Computed values

Formula	Symmetry	Case	experiment	Functional	Mean atomic volume [A^3/atom]
tetragonal zircon BiVO$_{4}$	-	-	volume 14.63 Å³/atom (diffraction)	r2SCAN+D4	14.2
CaCu10In	Pmmm	-	-	r²SCAN	14.3
orthorhombic YAg	Cmcm, orthorhombic	-	YAg (Pm-3m): volume 23.70 Å³/atom (diffraction)	r²SCAN	24.6
C16H20Te2	P-1	-	-	r2SCAN+rVV10	10.1
trigonal Cd$_{3}$PrBi$_{2}$	P-3m1, trigonal	-	-	MACE-MPA-0 (machine-learned potential)	28.1
Zn3Sn2S3Se2	R3m	at 2 GPa	-	PBEsol	19.3
orthorhombic ZrFeSi	Pnma, orthorhombic	-	-	r2SCAN+rVV10	15.3
Nb3CN2	Immm	-	-	PET-OMAD-S (machine-learned potential)	10.7
cubic SrSnF$_{6}$	Fm-3m, cubic	-	-	r²SCAN	21.0
monoclinic Ca$_{4}$Si$_{2}$Se$_{7}$S	Pm, monoclinic	(100) biaxial strain, ε = +0.8%	-	r²SCAN	25.9
orthorhombic Mo$_{5}$SiP$_{2}$	Immm, orthorhombic	-	-	r²SCAN	14.7
trigonal Ti$_{2}$SnZrS$_{8}$	P3m1, trigonal	-	-	rev-vdW-DF2	20.8
monoclinic CoPd$_{4}$In$_{3}$	P2/m, monoclinic	(001) biaxial strain, ε = +1.6%	-	PBEsol	16.1
monoclinic Sr$_{8}$IrAu$_{2}$	C2/m, monoclinic	-	-	r2SCAN+rVV10	42.2
orthorhombic MgB$_{4}$	Pnma, orthorhombic	-	volume 9.04 Å³/atom (diffraction)	optB88-vdW	8.9
trigonal Fe$_{3}$B$_{7}$O$_{13}$I boracite	-	-	Fe3B7O13I (F-43c): volume 9.52 Å³/atom (diffraction)	r2SCAN+U	9.6
hexagonal TiZn$_{3}$	P6$_{3}$/mmc, hexagonal	-	TiZn3 (Pm-3m): volume 15.20 Å³/atom (diffraction)	r²SCAN	14.4
monoclinic CaH$_{4}$O$_{2}$Br$_{2}$	C2/m, monoclinic	-	-	r²SCAN	19.2
La2ZnIn	Fm-3m	-	-	r²SCAN	29.4
orthorhombic Ba$_{4}$Au$_{2}$Sn$_{21}$	Fmm2, orthorhombic	-	-	r²SCAN	33.1
Hf3Ta5V4	I4mm	-	-	HSE06	17.7
rhombohedral Ga$_{2}$Al$_{3}$P$_{5}$	R3m, rhombohedral	4 GPa	-	r²SCAN	19.6
trigonal LaGeTeO$_{6}$	P312, trigonal	-	-	r²SCAN	13.7
tetragonal In$_{2}$Ga$_{2}$AlP$_{5}$	I-4m2, tetragonal	-	-	PET-OMAD-S (machine-learned potential)	22.2
trigonal Cs$_{3}$MgSn$_{2}$Cl$_{9}$	P-3m1, trigonal	-	-	r2SCAN+rVV10	30.8
TlInF4	C2/c	-	-	r²SCAN	16.8
CsCl-type LuZn	-	-	volume 21.27 Å³/atom (diffraction)	PBEsol	20.3
tetragonal MoNi$_{6}$In	P4/mmm, tetragonal	-	-	PET-OMat-S (machine-learned potential)	12.4
tetragonal LaTi$_{2}$PdAu	I4mm, tetragonal	-	-	vdW-DF-cx	21.0
InGaS2	R3m	-3% biaxial strain in the (0001) plane	-	SevenNet-l3i5+D3(BJ) (machine-learned potential)	23.0
tetragonal Na$_{2}$HgO$_{2}$	I4/mmm, tetragonal	under uniaxial strain of -1% in the [100] direction	unstrained Na2HgO2 (I4/mmm): volume 15.58 Å³/atom (diffraction)	PBEsol+D3	14.6
β-AgVO$_{3}$	Cm, monoclinic	-	AgVO3 (C2/c): volume 14.08 Å³/atom (diffraction)	r2SCAN+rVV10	12.2